First-principles data

When YCuTe₂ (No. 10) is calculated with r2SCAN+rVV10, the calculated band gap is 0.34 eV. When YCuTe2 (low-temperature trigonal, P-3m1) is measured, the band gap is 0.6 eV (ceramic). When AgK₂Rb₂F₅ (No. 12) is calculated with DSH, the calculated band gap is 8.60 eV. When RbCuO₂ (No. 63) is calculated with DFT-HSE06, the calculated band gap is 3.02 eV. We ran DFT-HSE06 on K(NH₃)₂Cl (No. 15) and found that its calculated band gap is 5.99 eV.